formula & symmetry & system & functional & remark & result & experimental value \\
\hline
orthorhombic As3 K2 & No. 69 & - & DFT (r2SCAN) & - & formation energy -0.5 eV/atom & - \\
Cu3Ge & Fm-3m & - & DFT (r2SCAN) & - & net magnetic moment 0.0 μB/atom & - \\
monoclinic Cl4 I1 Na1 & No. 12 & - & hybrid DFT (HSE06) & - & theoretical least direct gap 3.35 eV & - \\
Li2ZrN2 & P-3m1 & - & DFT (r2SCAN) & - & energy given off on taking up O2 8.00 eV per molecule; mass that the first step takes up as O2 9.0 % & - \\
monoclinic F6 Ge2 Mn1 & No. 15 & - & r²SCAN+U & - & density 2.80 g/cm³; energy above competing phases 53 meV/atom & - \\
double perovskite Cs2AgSbCl6 & Fm-3m & - & a calculation of effective masses (r²SCAN on HSE06's structure, without spin-orbit coupling) & - & hole mass in the lightest direction 0.48 mₑ; hole mass in the heaviest direction 0.48 mₑ; holes' distance to the next band at their edge 1.28 eV; electrons' least distance to the next band, among the states near their edge 1.86 eV; holes' least distance to the next band, among the states near their edge 1.18 eV; distance from the electrons' edge to the other spin's 0.00 eV & - \\
Li2CuMnBr6 & P1 & - & r²SCAN+U & the magnetic order is undecided & net magnetic moment 0.4 μB/atom & - \\
Sn2TeSe & P4/mmm & - & DFT-PBE & - & theoretical band gap 0.0 eV & - \\
tetragonal Ga2 Se4 Zn1 & No. 82 & lattice fixed to that of ZnGa2S4 & DFT-PBEsol & - & mean distance to the nearest neighbour 2.361 Å; mean distance from the Se site to its 3 nearest neighbours 2.368 Å & - \\
hexagonal O11 Sr1 Ta4 & No. 182 & - & hybrid DFT (HSE06) & - & net magnetic moment 0.0 μB/atom & - \\
fluorite-type LuH2 & No. 225 & - & vdW-DF-cx & - & density of states within about 0.2 eV of the Fermi level 0.191 states/eV per atom; mean Fermi velocity 7.237 10⁵ m/s & - \\
rhombohedral Bi1 I6 Sb1 & No. 146 & free-standing 2D crystal, 3-layer & PBE+D3(BJ) & - & cleavage energy 0.2 J/m2 & - \\
hexagonal Al1 Cu6 Rh1 & No. 187 & - & DFT-PBE & - & formation energy -0.1 eV/atom & - \\
monoclinic Ag1 Te2 & No. 14 & - & r²SCAN+rVV10 & - & formation energy 0.0 eV/atom & - \\
Li2MgIn & Fm-3m & - & DFT-PBEsol & - & mean linear thermal expansion at 300 K in the full quasi-harmonic approximation by PBEsol 41.0 10⁻⁶/K; share of the other modes' expansion at 300 K that stiffening modes cancel, by PBEsol 0.0 % & - \\
trigonal Cl3 Cs2 Rb1 & No. 164 & - & r²SCAN+rVV10 & - & density 3.88 g/cm³; energy above competing phases 10 meV/atom; cohesive energy 3.37 eV/atom & - \\
trigonal ordered In0.5Al0.5N & No. 156 & +0.8% (0001) biaxial strain & GW (G₀W₀@PBE) & - & theoretical smallest direct gap 1.896 eV & In0.5Al0.5N (alloy, wurtzite, P63mc): optical gap 2.56 eV (film, sputtered on sapphire, degenerate n-type 10^20-10^21 cm-3, Burstein-Moss shifted) \\
hexagonal B2 Mg1 & No. 191 & lattice fixed to that of LuB2 & PET-OMAD-S (machine-learned potential) & without LO-TO splitting & highest zone-center phonon frequency 663 cm-1 & - \\
orthorhombic Fe1 K3 O4 & No. 62 & - & r²SCAN+U & - & density 2.93 g/cm³; energy above competing phases 3 meV/atom & - \\
tetragonal Cl2 F2 K1 Sc1(001) & No. 123 & - & DFT (r2SCAN) & - & surface ionization energy 5.8 eV & - \\
CsCl-type OsSi(211) & - & - & DFT (r2SCAN) & - & surface energy 2.2 J/m2 & - \\
orthorhombic Ca2 N1 Sr1 & No. 74 & - & DFT (r2SCAN) & - & volume 30 Å³/atom & - \\
rhombohedral ordered Zn0.5Cd0.5CO3 & No. 148 & - & PBE+D3(BJ) & - & volume 11 Å³/atom & - \\
tetragonal Al5 Co1 Zr1 & No. 123 & - & DFT (r2SCAN) & - & energy above competing phases -6 meV/atom; states at Fermi level 0.29 per eV per atom & - \\
monoclinic ordered WS0.5Se1.5 & No. 11 & free-standing 2D crystal, thickness 1 layer & MACE-MPA-0+D3(BJ) (machine-learned potential) & - & cleavage energy 0.5 J/m2 & - \\
trigonal Al7 Li2 Ni3 & No. 164 & - & DFT-PBE & - & density 3.99 g/cm³; cohesive energy 3.81 eV/atom; states at Fermi level 0.25 per eV per atom & - \\
cubic Al1 Li1 Mg1 Pt1 & No. 216 & - & r²SCAN, from the optical spectrum & - & plasma energy of the free electrons 7.64 eV & - \\
trigonal Cr4 Er2 O15 & No. 147 & element: Li & derived from the filling of voids (a learned potential's choice of filling) & - & capacity on filling it with Li 34 mAh/g & - \\
rhombohedral Ba1 C1 N2 & No. 166 & - & hybrid DFT (HSE06) & - & theoretical least direct gap 5.08 eV & - \\
tetragonal Ca1 Li1 Sb2 & No. 129 & element: Sb & r²SCAN, with a core hole & - & mean Sb 3d5/2 binding energy with a core hole 526.72 eV; range of the Sb 3d5/2 binding energies over the sites 1.23 eV & - \\
LaSF & P4/nmm & +1.5% biaxial strain in the (001) plane & PET-MAD-S 1.6 (machine-learned potential) & - & volume 19 Å³/atom & unstrained LaSF (P4/nmm): volume 18.96 Å³/atom (diffraction) \\
tetragonal Br5 Pt1 Rb2 & No. 123 & - & r²SCAN+rVV10 & - & formation energy -1.2 eV/atom & - \\